Computed values

- CmFeAsO (#129): r2SCAN average electron effective mass 2.30 m₀
- MoFeIr2 (P4/mmm): MACE-MPA-0 (machine-learned potential) single-crystal elastic constant C44 186.0 GPa, Poisson's ratio (Voigt–Reuss–Hill average) 0.246, isotropic aggregate VP 5.733 km/s, S-wave velocity of the polycrystalline material 3.328 km/s, Debye temperature from elastic wave velocities 457.2 K
- α-bismuth(III) oxide (#14): SevenNet-l3i5 (machine-learned potential) volume per atom 17.1 Å³ per atom; vs measured: volume = 16.51 Å³/atom (diffraction)
- Rb2LaNb2O7Cl (P4/mmm): r2SCAN mean Bader charge on rubidium atoms 0.88 e, mean Bader charge on lanthanum atoms 2.20 e, mean Bader charge on niobium atoms 2.84 e, mean Bader charge on oxygen atoms -1.26 e, mean Bader charge on chlorine atoms -0.85 e
- Sr5PtAg2 (#15), Cd substitutional on Ag, 12.5% Cd-doped: r2SCAN unit cell dimension a 18.45 Å, unit cell dimension b 7.589 Å, c lattice constant 8.444 Å, mean distance between the dopant and its 8 nearest neighbours 3.515 Å, relative change in mean atomic volume 0.755 %
- ordered Ga0.375Al0.625As (#8), neutral As antisite on the Ga site (site 2 of 2), 64-atom host supercell, chemical potentials taken from the elemental phases: PET-OMAD-S (machine-learned potential) E_form 1.77 eV
- SrAgZnAl2 (#44): r2SCAN CIELAB lightness 80, CIELAB red-green coordinate a* 4, CIE 1976 b* coordinate 5, C* (CIELAB color) 6
- T′-La2PdO4 (I4/mmm): r2SCAN Im ε_inter at ħω = 0.5 eV 0.07, Im ε_inter at ħω = 0.75 eV 0.04, Im ε_inter at ħω = 1 eV 0.19, Im ε_inter at ħω = 1.25 eV 0.85, Im ε_inter at ħω = 1.5 eV 2.0, Im ε_inter at ħω = 2 eV 0.92